crystal & symmetry & case & method & calculated energy band gap [eV] & measured \\
\hline
Co$_2$PtBe$_2$ & I4/mmm, No. 139 & - & r²SCAN & 0.00 & - \\
BaSrFeBiSe6 & F-43m & - & GGA-PBEsol & 0.00 & - \\
Li2AlSi & F-43m & - & r²SCAN & 0.00 & - \\
GaAl$_2$ & R$\bar{3}$m, No. 166 & - & r²SCAN & 0.00 & - \\
Hf$_7$O$_{11}$N$_2$ & C2/m, No. 12 & - & GGA-PBE & 3.30 & - \\
P$_2$S$_9$ & P1, No. 1 & - & r²SCAN+D4 & 1.88 & - \\
Lu$_3$Se$_2$SI$_3$ & Pmmn, No. 59 & - & GGA-PBE & 2.36 & - \\
ZnBe$_5$N$_4$ & P$\bar{3}$m1, No. 164 & - & HSE & 1.90 & - \\
ordered LuOI$_{0.5}$Cl$_{0.5}$ & P4mm, No. 99 & - & HSE & 4.13 & - \\
TaTiSi & P3m1, No. 156 & - & PW91 & 0.00 & - \\
(10$\bar{1}$0) ordered Ge$_{0.75}$Sn$_{0.25}$ surface & P$\bar{3}$m1, No. 164 & H-terminated 7.2 Å slab & HSE & 1.31 & - \\
TlBe2(BO3)F2 & R32 & - & DD-r²SCANH with spin-orbit coupling & 7.18 & - \\
SiHS & Fdd2, No. 43 & - & HSE & 4.43 & - \\
ordered HgS$_{0.5}$Se$_{0.5}$ & P3m1, No. 156 & -3.6% isotropic strain within the (0001) plane & PBEsol+D3(BJ) & 0.00 & - \\
eitelite Na$_2$Mg(CO$_3$)$_2$ & - & - & HSE & 6.58 & - \\
Rb2Sn2O3 & R-3m & - & DD-r²SCANH with spin-orbit coupling & 2.27 & - \\
GeIBr & F$\bar{4}$3m, No. 216 & - & HSE & 3.01 & - \\
NiAs & P63/mmc & on the lattice of NiSb & r²SCAN & 0.00 & unstrained NiAs (niccolite, P63/mmc): band gap 0 eV (metallic, no gap) \\
wurtzite-stannite Cu$_2$CdGeS$_4$ & - & - & HSE & 1.67 & band gap 2.04 eV (powder, external quantum efficiency edge) \\
zincblende CdSe & F$\bar{4}$3m, No. 216 & -1% isotropic strain within the (001) plane & HSEsol & 1.43 & unstrained CdSe (zinc blende, F-43m): band gap 1.71 eV \\
B2 RuAl & - & - & DFT-LDA & 0.00 & band gap 0 eV (metallic, no gap) \\
HfWO5 & Pmm2 & at 8 GPa & GGA-PBEsol & 0.17 & - \\
LaI3 & P63/m & - & GGA-PBEsol & 2.26 & LaI3 (Cmcm): band gap 3.3 eV \\
NH$_4$In$_2$I$_3$ & P3m1, No. 156 & - & DD-r²SCANH with spin-orbit coupling & 2.72 & - \\